First-principles data

Compound, Symmetry, Case, Method, Remark, Theoretical energy band gap [eV], expt.
Ti3S5Te, P31m, on the lattice of Hf3S5Te, PBEsol+DMFT, -, 0.41, -
orthorhombic Y6Co2Al, Immm, -, DFT-r2SCAN, -, 0.00, -
trigonal SrI2·6H2O, P321, -, DFT-HSE06, -, 4.49, -
wurtzite aluminum nitride, P63mc, on the r2SCAN structure, LC-ωPBE, -, 11.12, "band gap = 6.2 eV (wurtzite, 298 K)"
orthorhombic SrNi3Ir2, Cmcm, -, DFT-HSE06, -, 0.00, -
trigonal CaYIrO6, P-31c, -, DFT-HSE06, -, 0.27, -
Ag3RuBr2F6, C2/m, -, DFT-HSE06, -, 0.90, -
monoclinic LaRuCo2, C2/m, -, PBEsol+DMFT, -, 0.00, -
hexagonal Sr5V3O13, P-6, -, DFT-HSE06, -, 3.76, -
Ti4Mn2Rh4Au2Al3Ga, Fmm2, +3% uniaxial strain along [010], DFT-HSE06, -, 0.00, -
TiRu2Si, Fm-3m, "(110) surface, 6.3 Å film", optB88-vdW, -, 0.00, bulk TiRu2Si (Fm-3m): band gap = 0.24 eV (polycrystal)
tetragonal Hf2TaWSi2, P-4m2, -, WC, -, 0.00, -
chalcopyrite LiGaTe2, I-42d, -, DFT-HSE06, -, 2.50, band gap = 2.31 eV (chalcopyrite)
triclinic Li2TlMnCl8, P-1, -, DFT-HSE06, -, 1.94, -
Ag3AlSe3, P21/c, -, DFT-HSE06, -, 1.75, -
monoclinic Na3ScU2N6, C2/m, -, DFT-HSE06, -, 2.62, -
orthorhombic BaAg2SnS4, I222, -, "r2SCAN, corrected for spin-orbit coupling", -, 0.81, "band gap = 1.77 eV (orthorhombic, single crystal)"
triclinic C8H26Al2N4, P-1, at 1.5 GPa, evGW0@r2SCAN, -, 6.40, -
orthorhombic CsTmCoS3, Cmcm, -, DFT-HSE06, 4f levels left out, 2.50, -
monoclinic GaAl3PAs3, Cm, -, LMBJ, -, 2.12, -
Ca2Cu, I4/mmm, -, DFT-PBEsol, -, 0.00, -
monoclinic CuCrZrS4, Cm, -, DFT-r2SCAN, -, 0.81, -
C13H10CuN2O4, P21, -, r2SCAN+rVV10, -, 1.55, -
hexagonal barium chlorovanadate, P63/m, -, DFT-HSE06, -, 5.63, -
tetragonal Mn3Pt, I4/mmm, -, DFT-r2SCAN, -, 0.00, "Mn3Pt (cubic L1_2, Pm-3m): band gap = 0 eV (metallic, no gap)"
FrY2F7, Cmmm, -, DFT-HSE06, -, 8.49, -
Pt2Te, P63/mmc, +4.5% uniaxial strain along [1-100], DFT-r2SCAN, -, 0.00, -
orthorhombic BaAg2VS4, I222, -, DFT-HSE06, -, 0.42, -
trigonal ZrPtS3Te, P3m1, "+1% biaxial strain in the (0001) plane, other dimensions held", SG4, doubtful: the gap is so narrow that the bands may be crossed or inverted, 0.14, -
tetragonal YPt7Sb2, I4/mmm, -, DFT-r2SCAN, -, 0.00, -
brunogeierite (iron orthogermanate), -, on the r2SCAN+U structure, G0W0@r2SCAN+U, -, 1.97, "optical gap = 2.3 eV (spinel, single crystal, approximate, optical absorption edge)"
monoclinic Sr2NiI, P21/m, on the lattice of Sr2PtI, DFT-r2SCAN, -, 0.00, -